Computed values

Sr3H5F [#63] was studied in r2SCAN, where its formation energy equals -1.17 eV/atom.
Within PET-MAD-S 1.6+D3(BJ) (machine-learned potential), CuVF6 [#148] is found to have a formation energy of -2.58 eV/atom.
Within r²SCAN+U, Cs2BaFeI5F [Cm] is found to have a formation energy of -1.74 eV/atom.
Within r2SCAN, La8ZnIn2 [#12] is found to have a formation energy of -0.32 eV/atom.
Within rSCAN, HfSn3S6Te2 [#156] (remark: doubtful: it includes the strain energy of another functional's geometry) is found to have a formation energy of -0.64 eV/atom.
ordered Na0.5Li0.5O [#187] was studied in LDA, where its formation energy equals -1.27 eV/atom.
Within SevenNet-0 (machine-learned potential), Rh5Ni [P4/mmm] is found to have a formation energy of 0.05 eV/atom.
Within TM, Rh4Cu [I4/mmm] (remark: doubtful: it includes the strain energy of another functional's geometry) is found to have a formation energy of 0.04 eV/atom.
Within HSE06, ordered CsK0.5Rb0.5S3 [#8] is found to have a formation energy of -0.88 eV/atom.
LiCu3 [#139] was studied in r2SCAN, where its formation energy equals -0.01 eV/atom.
Within r²SCAN+rVV10, Sr3PdBi3 [#12] is found to have a formation energy of -0.88 eV/atom.
Within r2SCAN, Fe3Co2Ir3 [#47] is found to have a formation energy of -0.05 eV/atom.
NdIr2 [#227] was studied in optB86b-vdW, where its formation energy equals -0.72 eV/atom. When it is measured, the formation enthalpy is -203 kJ/mol, or -0.701 eV per atom (by direct synthesis calorimetry).
LiCo5S8 [#216] was studied in r2SCAN, where its formation energy equals -0.60 eV/atom.
CdGa2PbAs4 [#121] was studied in r²SCAN-L, where its formation energy equals -0.20 eV/atom.
Ba3In2Al3 [#194] was studied in r2SCAN, where its formation energy equals -0.43 eV/atom.
Within PBEsol, ordered Cs3TeSe0.5S0.5 [#143] is found to have a formation energy of -1.03 eV/atom.
Within r2SCAN, InAu2AsTe4 [#1] is found to have a formation energy of -0.09 eV/atom.
Cs2Ba3O [#59] was studied in r2SCAN, where its formation energy equals -0.84 eV/atom.
PuZn2 [#227] was studied in r2SCAN, where its formation energy equals -0.28 eV/atom.
Within r²SCAN+U, Ti2VO3(PO4) [#1] is found to have a formation energy of -2.84 eV/atom.
Within r2SCAN, YPd2Ga3 [#191] is found to have a formation energy of -0.79 eV/atom.
Within r2SCAN, V2MoCr [P4/mmm] is found to have a formation energy of -0.04 eV/atom.
ordered In0.5Al0.5S [#12] was studied in r²SCAN+rVV10, where its formation energy equals -0.93 eV/atom.